First-principles data

Ba14Li5Na11N6 (F-43m)
functional: r2SCAN
number of electrons per f.u. not assigned to any atom: 4.44

GaIn3P4 (Amm2)
functional: HSE06
computed bandgap: 1.60 eV
experiment: In0.75Ga0.25P (P63mc): band gap 1.6 eV (nanostructure, 10 K, photoluminescence assigned to band-to-band emission)

Bi2Sc4O (I4/mmm)
functional: r2SCAN
average imaginary part of the interband relative permittivity (800–2500 nm): 25

ZnInF6 (R-3), +3.6% shear strain between [0001] and [1-100]
functional: PBEsol
lowest optical-branch frequency at the BZ center (negative for an imaginary mode): 90.18 cm-1

C10H10Br6N2O2U (P-1)
functional: r2SCAN+rVV10
shear modulus of elasticity: 4.6 GPa
elastic modulus (E): 12.4 GPa
negative ratio of transverse to axial strain: 0.34
density: 3.13 g cm⁻³
bulk modulus under hydrostatic loading: 11.8 GPa
A^U: 4.3

CdKCsBr4 (P21/m)
functional: r2SCAN+rVV10
formation enthalpy: -1.60 eV atom⁻¹

Ta3YO6 (P6322)
functional: r2SCAN
shear modulus of elasticity: 115 GPa
elastic modulus (E): 285 GPa

Mg2Ni3O8 (C2/m), Pt substituting for Ni (site 1 of 2), 1 in 6
functional: PBEsol
computed largest gap near EF: 0.678 eV
computed highest occupied to lowest unoccupied eigenvalue gap: 0.678 eV

C11H12FIN4O3 (P1)
functional: r2SCAN+rVV10
single-crystal elastic constant C45: 4.6 GPa
single-crystal elastic constant C46: 0.2 GPa
single-crystal elastic constant C56: 2.2 GPa

YPt3P (I4mm)
functional: r2SCAN
absorption cross section per particle volume (C_abs/V) for a small sphere immersed in water, 400 to 700 nm: 15 μm²/μm³
absorption cross section per particle volume (C_abs/V) for a small sphere immersed in water, 700 to 1350 nm: 4.8 μm²/μm³

Ca2SrPN (P4/mmm)
functional: r2SCAN
distance to the convex hull: 57 meV per atom
cohesive energy: 3.95 eV atom⁻¹
density: 3.15 g cm⁻³

TiHfSi2O8 (Cm), neutral O vacancy defect (site 3 of 8), 36-atom cell
functional: HSE06
remark: doubtful: differences from other cells or methods may come from unequal k-meshes, smearings or other settings
largest on-site spin moment: 0.752 Bohr magnetons

In5Y3 (Cmcm)
functional: r2SCAN
4d orbital population per Y atom (occupied states): 2.1
occupied Y 4d band center relative to the Fermi level: -1.81 eV
5s orbital population per In atom (occupied states): 1.1
occupied In 5s band center relative to the Fermi level: -5.60 eV
5p orbital population per In atom (occupied states): 2.1
occupied In 5p band center relative to the Fermi level: -2.53 eV

FeYSr2O6 (Fm-3m)
functional: WC
remark: not the ground state
net spin moment: 0.30 μB per atom

Cs2K2OAt2 (I4/mmm)
functional: LDA
remark: doubtful
reciprocal of the direction-averaged inverse hole effective mass: 1.954 m_e

Ir2FeTa (I-4m2)
functional: HSE06
remark: not the ground state; without LO-TO splitting
ω_max(Γ): 251 cm-1

TaCr11Ca12O48 (C222)
functional: r2SCAN+U
formation enthalpy: -2.45 eV atom⁻¹

Ni2TiSi3 (I4/mmm)
functional: r2SCAN
Ti-site Vzz: 0.67 ×10²¹ V/m²
Ti quadrupolar asymmetry parameter ηQ: 0.00
size of the Ti NMR quadrupolar coupling CQ: 4.01 MHz
highest-frequency Ti NQR line: 0.859 MHz

Mo2W2P5As3 (Cm), neutral Mo-on-W antisite defect (next to 3 As and 4 P), 36-atom cell, from the pure elements
functional: r2SCAN+SOC
remark: doubtful: it includes the strain energy of another functional's geometry
defect formation energy: -0.63 eV

bcc cesium
functional: optB88-vdW
remark: from a calculation that gave no moduli
second-order elastic constant C44: 1.5 GPa
second-order elastic constant C66: 1.5 GPa
experiment: C44 1.48 GPa (bcc, single crystal, 78 K)

La6Al2O (Fm-3m)
functional: HSE06
V/N: 29.2 Å³ per atom

Ir2GaBiS6 (P21/m), Ga-site Si
functional: r2SCAN with HSE06 band edges
transition level ε(0/+) measured from the VBM: 1.60 eV
donor ionization energy (0/+): 0.05 eV
acceptor ionization energy (−/0): 1.62 eV
transition level ε(−/0) measured down from the CBM: 0.02 eV

NaLi3Ni4F12 (Im-3)
functional: r2SCAN+U
spacing between the uppermost valence band and the next one of like spin: 0.00 eV

Pt2RhSr8 (C2/m)
functional: r2SCAN
4d orbital population per Rh atom (occupied states): 9.2
occupied Rh 4d band center relative to the Fermi level: -1.65 eV
5d orbital population per Pt atom (occupied states): 9.6
occupied Pt 5d band center relative to the Fermi level: -2.79 eV

LaH2Br (R-3m), +1.5% shear strain between [11-20] and [0001]
functional: vdW-DF
electron band mass: 3.54 m_e

ZnAgNaF4 (Imma)
functional: r2SCAN
minimum zinc–fluorine bond distance d_min: 1.97 Å
minimum sodium–fluorine bond distance d_min: 2.26 Å
minimum silver–fluorine bond distance d_min: 2.31 Å

SrPd4Sn12 (Im-3)
functional: r2SCAN
unscreened intraband plasma energy: 3.22 eV
ħω of the lowest plasmon: 13.13 eV
quasi-static Q_LSPR (−ε1/ε2) at 633 nm: 0.28
solar absorptance αs (opaque): 30 %
visible light transmittance of a 10 nm film: 17 %
average imaginary part of the interband relative permittivity (800–2500 nm): 66

Nb6Mg3O11 (P-3m1)
functional: r2SCAN
ion-clamped dielectric constant: 6.81
ε0 − ε∞: 6.13
refractive index n: 2.61
linear birefringence: 0.552
R (below Eg): 0.199
electronic dipole polarizability: 37.2 Å³ per formula unit

Mn2ErO5 (Pbam), at 300 K
functional: r2SCAN+U
lattice thermal conductivity along the a axis within a single 100 nm grain: 3.6 W/mK
intragrain lattice thermal conductivity along b for a grain size of 100 nm: 5.3 W/mK
lattice thermal conductivity κL of an individual 100 nm crystallite along the c axis: 6.1 W/mK

dichromium nitride (Cr2N) (P-31m)
functional: r2SCAN
shear modulus of elasticity: 133 GPa
elastic modulus (E): 320 GPa
negative ratio of transverse to axial strain: 0.20
density: 6.36 g cm⁻³
bulk modulus under hydrostatic loading: 178 GPa
A^U: 0.13
experiment: Young's modulus 313.8 GPa (hexagonal), density 6.51 g/cm³ (hexagonal, theoretical), bulk modulus 275 GPa

Nb2Ba2TeO10 (Pbca), vacancy-mediated Ba self-diffusion, ion charge: 2, path: the easiest
functional: r2SCAN on a learned potential's paths
diffusion barrier: 1.50 eV

gallium niobate (GaNbO4) (P2/c)
functional: LAK
electron band mass: 1.12 m_e